With r2SCAN+U+rVV10, we obtain for TlTi₂Cl₆ in No. 12 a nearest-neighbour Ti–Cl distance of 2.46 Å and a nearest-neighbour Tl–Cl distance of 3.13 Å.

Calculations on YScGaN₃ in No. 156 with TASK yield a hole effective mass mh* harmonically averaged over directions of 0.707 m0.

Calculations on holes in BaMgSe2 in Cmcm with r2SCAN with spin–orbit coupling yield a Seebeck coefficient (1e+18 cm⁻³ doping, 600 K) of 626 uV/K, a Seebeck coefficient (1e+19 cm⁻³ doping, 600 K) of 429 uV/K, a Seebeck coefficient (1e+20 cm⁻³ doping, 600 K) of 240 uV/K and a Seebeck coefficient (1e+21 cm⁻³ doping, 600 K) of 95 uV/K.

With HSE06 hybrid DFT, we obtain for the P self-interstitial in ordered In₀.₇₅Ga₀.₂₅P in No. 215 a transition level ε(+/0) measured from the VBM of 1.12 eV, a transition level ε(+/0) measured down from the CBM of 0.45 eV, a transition level ε(0/-) measured from the VBM of 1.38 eV and a transition level ε(0/-) measured down from the CBM of 0.19 eV.

With r2SCAN meta-GGA, we obtain for Hf3PtCu2Zn3 in P-62m an absorption cross section per particle volume (C_abs/V) for a small sphere immersed in water, 400 to 700 nm of 17 μm²/μm³ and an absorption cross section per particle volume (C_abs/V) for a small sphere immersed in water, 700 to 1350 nm of 6.1 μm²/μm³.

Calculations on K₂Cu₂GeS₄ in No. 13 with r2SCAN meta-GGA yield a V/N of 21.5 Å^3/atom.

With r2SCAN meta-GGA, we obtain for SrPdAu₄In in No. 119 an absorption cross section per particle volume (C_abs/V) for a small sphere immersed in water, 400 to 700 nm of 21 μm²/μm³ and an absorption cross section per particle volume (C_abs/V) for a small sphere immersed in water, 700 to 1350 nm of 3.8 μm²/μm³.

Calculations on Ni8Si in I4/mmm with r2SCAN meta-GGA yield a Ni 3d orbital occupancy per atom of 8.8, an occupied Ni 3d band centre relative to EF of -2.23 eV, a Si 3p orbital occupancy per atom of 3.1 and an occupied Si 3p band centre relative to EF of -5.18 eV.

With HSE06 hybrid DFT, we obtain for EuLu₂Se₄ in No. 62 a calculated band gap of 1.74 eV. Experiment gives EuLu2Se4 (Pnma) a band gap of 1.7 eV (optical).

With r2SCAN meta-GGA, we obtain for In₂GeS in No. 166 an enthalpy of formation of -0.20 eV atom⁻¹.

Calculations on As vacancy in CaMg(AsO4)F in C2/c with r2SCAN with HSE06 band edges yield a N_unpaired (q = -3) of 0.00, a N_unpaired (q = -4) of 1 and a N_unpaired (q = -5) of 0.00.

Calculations on a neutral Sb vacancy in Sc4SbS2 in P21/m (28-atom cell) with r2SCAN meta-GGA yield a DOS near EF (about ±0.4 eV) of 0.631 states/eV per atom.

Calculations on Ti₃C₂N in No. 71 with vdW-DF3-opt2 yield a DOS near EF (about ±0.2 eV) of 0.267 states/eV per atom.

Calculations on Sc₃ZrIr in No. 12 with r2SCAN meta-GGA yield a ρ × λ (worst axis) of 33.7 ×10⁻¹⁶ Ω m² and a degree of transport spin polarisation of 2 %.

With r2SCAN+U, we obtain for Rb2Ni(H2P2O7)2·2H2O in P-1 a high-frequency edge of the phonon DOS of 3497 cm-1, an ωLO,max at Γ of 3497 cm-1, a mean phonon frequency of 771 cm-1, a ΘD from the first moment of the phonon DOS of 1479 K, a largest gap in the vibrational density of states (VDOS) of 895 cm-1 and a ZPE of 143.4 meV atom⁻¹.

With r2SCAN+U shifted to the HSE06 gap, we obtain for 12H-Na₂Ba₆Mn₂Ru₂O₁₇ a long-wavelength limit of the optical refractive index n∞ of 2.09, an ε∞ of 4.36, a refractive index at a wavelength of 589 nm of 2.19, a long-wavelength Δn of 0.097, an optical anisotropy Δn (589 nm) of 0.140 and a reciprocal dispersive power of 11.